When Bi2BrIS2 in Pmc2_1 is calculated with r²SCAN, the hole mass in the heaviest direction is 2.53 mₑ, the holes' distance to the next band at their edge is 0.04 eV, the electrons' least distance to the next band, among the states near their edge is 0.00 eV, the holes' least distance to the next band, among the states near their edge is 0.00 eV and the limited density-of-states mass of the electrons in r2SCAN is 1.28 mₑ.
We ran MACE-MPA-0 (machine-learned potential) on As2BGa in P-4m2 (biaxially strained by -2.4% in the (001) plane) and found that its volume is 18.0 Å³/atom.
We ran r²SCAN on ScAl4B in P6/mmm and found that its volume is 15.6 Å³/atom.
We ran r2SCAN+rVV10 on SrAl2I8 in P2/c and found that its density is 4.13 g/cm³ and its cohesive energy is 3.00 eV/atom.
When ordered TiSi0.5Ge1.5 in P2/c is calculated with GGA-PBE, the density of states within about 0.4 eV of the Fermi level is 0.367 states/eV per atom.
When bismuth oxysulphide in Pnnm is calculated with optB86b-vdW, the density is 9.01 g/cm³.
Experiment gives IrO2 (P42/mnm) a volume of 10.68 Å³/atom (diffraction). We ran DFT-LDA on IrO2 in P42/mnm and found that its volume is 10.2 Å³/atom.
As measured, K3CoF6 (phase not stated) has a density of 3.11 g/cm³. When K3CoF6 in P21/c is calculated with r²SCAN, the density is 3.10 g/cm³, the energy above competing phases is -18 meV/atom and the cohesive energy is 4.01 eV/atom.
We ran GGA-PBE on In4LiMg in P4/mmm (wavelength: 300, thickness: 10) and found that its least plasma energy over polarisations is 7.31 eV, its reflectance at 300 nm is 83 %, its plasmonic quality −ε1/ε2 at 300 nm is 3.33, its lightness L* is 94, its redness a* is 0.00 and its yellowness b* is 1.
When rubidium fluosilicate in Fm-3m is calculated with HSE06@PBE, the calculated band gap is 9.60 eV.
We ran the study of a defect (r2SCAN, against HSE06's band edges) on interstitial H in Li3AlP2 in Cmce and found that its defect's formation energy in mid-gap, under the growth that favours it is 1.53 eV and its formation energy of interstitial H⁺ at the valence-band top is 0.43 eV.
In experiments on FeSO4 (Cmcm), the ordered moment is 4.1 μB (orthorhombic, for Fe, 4.2 K). We ran GGA-PBE on α-ferrous sulphate and found that its largest atomic moment is 3.31 μB, its magnetisation is 0.00 T and its lead of parallel spins over the best other order is -17 meV per magnetic atom.
We ran GLLB-SC on ordered ZnS0.5Te0.5 in R3m (biaxially strained by +1.6% in the (0001) plane) and found that its hole mass (harmonic mean over directions) is 0.253 m_e.
When LiN2NaZn2 in R-3m is calculated with r²SCAN, the density is 4.01 g/cm³, the cohesive energy is 2.71 eV/atom and the states at Fermi level is 0.007 per eV per atom.
We ran r²SCAN on Na4SnS4 in P-421c and found that its volume is 23.7 Å³/atom.
We ran r²SCAN on Be3Fe2Ni in P6_3/mmc and found that its density is 5.85 g/cm³, its cohesive energy is 4.42 eV/atom and its states at Fermi level is 0.548 per eV per atom.
When Al incorporated on the Pb sublattice (AlPb) (next to 2 S and 4 Se) in ordered PbS0.5Se0.5 in C2/m (25% Al doping) is calculated with GGA-PBE, the calculated gap between filled and empty levels is 0.000 eV.
When BC2Zr2 in I4/mmm is calculated with r²SCAN, the share of sunlight that a flat surface absorbs is 46 %, the plasmonic quality −ε1/ε2 at 532 nm is 0.00, the reflectance at 532 nm is 47 % and the transmittance of daylight through a film 10 nm thick is 28 %.
As measured, FeSb2 (Pnnm) has a volume of 20.32 Å³/atom (diffraction). We ran r²SCAN on iron diantimonide in Pnnm (without spin polarization) and found that its volume is 19.8 Å³/atom.
When BMnNb in Cmcm is calculated with r²SCAN, the volume is 12.4 Å³/atom.
We ran r²SCAN on ScPd in Pm-3m and found that its root-mean-square Fermi velocity is 7.29 10⁵ m/s.
When Pd11Tl5 in I4/mmm is calculated with r²SCAN, the calculated band gap is 0.00 eV.
We ran r²SCAN on MgAl2TiO6 in R3 and found that its density is 3.96 g/cm³.
We ran self-consistent phonons (a learned potential corrected by r2SCAN, on DFT's structure as the potential relaxed it when warm) on Na5Mg7Ag2Sb7 in Pm (temperature: 300) and found that its lowest static frequency in the superlattice at 300 K by SCPH in a potential corrected to r2SCAN is 21 cm⁻¹, its static frequency of the softest mode that doubles the cell at 300 K by SCPH in a potential corrected to r2SCAN is 21 cm⁻¹, its static frequency of the lowest optical mode at Γ at 300 K by SCPH in a potential corrected to r2SCAN is 27 cm⁻¹, its static frequency of the lowest optical mode at Γ, if it's polar, at 300 K by SCPH in a potential corrected to r2SCAN is 27 cm⁻¹, its anharmonicity σ, with zero-point motion, at 300 K by SCPH in a potential corrected to r2SCAN is 0.29 and its volume at 300 K by SCPH in a potential corrected to r2SCAN is 26.27 Å³ per atom.
When F6FeZr in P-1 is calculated with r2SCAN+U, the density is 3.49 g/cm³ and the energy above competing phases is 20 meV/atom.
We ran a calculation of effective masses (r2SCAN on HSE06's structure, without spin-orbit coupling) on CdMgO6Sn2 in Amm2 (remark: or more) and found that its hole mass in the heaviest direction is 50 mₑ.
When Ir3Ni in Pm-3m is calculated with WC, the magnetic moment is 0.33 μB/atom.
We ran r²SCAN on BIr6Lu2 in P4/mmm and found that its magnetic moment is 0.00 μB/atom.
We ran GGA-PBE on GaLaN2 in P2_1/c and found that its formation energy is -0.79 eV/atom.
When FeNiSi in P6_3/mmc (double counting: fixed, kelvin: 600) is calculated with PBEsol+DMFT at 600 K with a fixed double counting, paramagnetic, the paramagnet's gap by DMFT is 0.0 eV, the mass enhancement by DMFT is 2.8, the electronic heat capacity coefficient γ by DMFT, per formula unit is 40.7 mJ/(mol K²), the paramagnet's largest lasting local moment along one axis by DMFT is 1.4 μB and the largest instantaneous local moment along one axis by DMFT is 2.10 μB.
We ran r²SCAN on antiperovskite AsMg3N and found that its volume is 14.9 Å³/atom.
When ordered Zr0.5Ti0.5O2 in I-4m2 (biaxially strained by -3% in the (001) plane) is calculated with MACE-MPA-0+D3(BJ) (machine-learned potential), the energy relative to the unstrained cell is 19.33 meV/atom and the mean in-plane stress, positive in tension is -7.850 GPa.